Simulation summary

[r²SCAN] Zr5Ru19P12 [P-62m]: worst-axis resistivity scaling figure of merit ρ_0 × λ = 88.5 ×10⁻¹⁶ Ω m²
[r²SCAN] Zr4Ag3 [I4/mmm]: wavelength at the reflectance minimum = 600 nm, dip reflectance = 55 %
[r²SCAN] ordered Ba0.5Sr0.5Cl2 [No. 123]: formation energy = -2.88 eV atom⁻¹
[SevenNet-l3i5 (machine-learned potential)] L10 PtMn, +2.25% uniaxial strain along [100]: volume per atom = 15.3 Å³ per atom [experiment: unstrained PtMn (P4/mmm): volume 14.66 Å³/atom (diffraction)]
[r²SCAN] CoPt2 [I4/mmm]: intraband plasma frequency = 6.99 eV, root mean square (RMS) electron velocity on the Fermi surface = 6.50 ×10⁵ m/s, ρ·λ = 7.44 ×10⁻¹⁶ Ω m², lowest plasma frequency ω_p = 5.42 eV, Drude plasma energy (maximum over directions) = 7.66 eV, resistivity–mean free path product along the best axis = 6.03 ×10⁻¹⁶ Ω m²
[r2SCAN+U] zinc iron vanadium oxide Zn2Fe3VO8 [No. 12]: bulk modulus B_0 = 185 GPa
[r2SCAN+rVV10] Ti3SiC2(10-12) (P6_3/mmc)/TiN(100) (Fm-3m) interface: ideal work of separation (W_sep) = 2.08 J/m², shortest distance across the interface = 1.89 Å, work function of Ti3SiC2 minus that of TiN = 1.87 eV
[HSE06] YVO4 [I41/amd], F on O's site (remark: further charges may be stable): ε(+1/0) − E_v = 3.09 eV, E_c − ε(+1/0) = 1.48 eV
[HSE06] InGaZnO4 [P2/m], W on In's site next to interstitial F, an ordered alloy (remark: W_In(+3) may not be converged; F_i can rearrange into a lower defect): binding energy E_b (positive if bound) for (W_In-F_i)^•• formed from W_In^••• + F_i′ = 1.46 eV
[r²SCAN] intermetallic YNiAl2 [No. 63]: √⟨u_a²⟩ of Y at 298 K = 0.083 Å, r.m.s. amplitude of vibration of yttrium parallel to the b axis at 298 K = 0.072 Å, u_rms of Y along c at 298 K = 0.077 Å, √⟨u_a²⟩ of Ni at 298 K = 0.068 Å, r.m.s. amplitude of vibration of nickel parallel to the b axis at 298 K = 0.081 Å, u_rms of Ni along c at 298 K = 0.072 Å
[r²SCAN] gallium aluminum telluride Ga2AlTe3 [No. 12]: formation energy = -0.46 eV atom⁻¹
[PBEsol+DMFT] intermetallic Hf4TiMo [No. 38]: largest lasting magnetic moment of any d shell in the paramagnetic regime = 0.279 Bohr magnetons, largest instantaneous d-shell magnetic moment = 1.698 Bohr magnetons, quasiparticle mass enhancement = 1.101
[r²SCAN] intermetallic LaMg3 [No. 225]: ħω_p = 4.1 eV, rms Fermi velocity = 0.61 ×10⁶ m/s, Fermi-level density of states g(E_F) summed over spin = 0.47 per eV per atom, electron–phonon mass-enhancement parameter λ = 0.29, λ_tr = 0.30, phonon energy ħω where cumulative λ_tr(ω) reaches λ_tr/2 = 10 meV
[r2SCAN+rVV10] strontium gallium arsenide SrGaAs [No. 62]: Sr RMS displacement per axis at 298 K = 0.102 Å, Ga RMS displacement per axis at 298 K = 0.102 Å, As RMS displacement per axis at 298 K = 0.096 Å
[r2SCAN+rVV10] BaRhSb [P213]: reflectance (λ = 450 nm) = 49 %, reflectance (λ = 550 nm) = 50 %, reflectance (λ = 633 nm) = 52 %, reflectance (λ = 650 nm) = 52 %
[r²SCAN] SmB3O6 [C2/c]: Pugh's ratio B/G = 2.50, P-wave velocity V_P = 6.71 km s⁻¹, sound velocity v_T (shear mode) = 3.42 km s⁻¹, average sound velocity = 3.84 km s⁻¹, Debye temperature = 532 K, minimal lattice thermal conductivity (k_min) = 1.6 W m-1 K-1
[r2SCAN+rVV10] amorphous Si50H27N13B10 at 1.971 g/cm³ (remark: a learned potential made the glass; this method failed its lab check; its conductivities tend to be low): k_AF (T = 300 K) = 0.552 W m-1 K-1, α(300 K) = 0.323 mm²/s
[r²SCAN] Ca3(PO4)2 [Amm2]: convex hull distance ΔE_hull = 89 meV per atom, cohesive energy = 5.80 eV atom⁻¹, theoretical density = 2.94 g/cm^3 [experiment: Ca3(PO4)2 (phase not stated): cohesive energy 7278 kJ/mol (298 K, standard enthalpy of atomisation), density 3.14 g/cm³ (amorphous powder)]
[r²SCAN] intermetallic Mg2Pd3Bi2 [No. 160]: formation energy = -0.47 eV atom⁻¹
[r²SCAN] intermetallic NiPt [No. 141]: reflectance (λ = 450 nm) = 64 %, reflectance (λ = 550 nm) = 71 %, reflectance (λ = 633 nm) = 73 %, reflectance (λ = 650 nm) = 73 %
[r2SCAN+rVV10] Cmcm NiB(010) on R32 Ni3S2(10-11): ideal work of separation (W_sep) = 1.87 J/m², shortest distance across the interface = 2.07 Å, work function of NiB minus that of Ni3S2 = 0.50 eV
[r²SCAN] Ba24MnZr5O36 [P-3]: formation energy = -3.03 eV atom⁻¹
[r2SCAN+U] potassium sodium neptunium oxide K4NaNp3O8 [No. 166]: magnitude of the Np spin magnetic moment with spin-orbit coupling = 2.75 Bohr magnetons, net μ_spin (SOC) = 9.59 μB per formula unit
[r²SCAN] mercury cadmium zinc sulfide Hg2CdZnS4 [No. 121], (001) face, top layer half a layer of Hg, then 2 S, from the bulk band edges: CBM depth below vacuum = 4.96 eV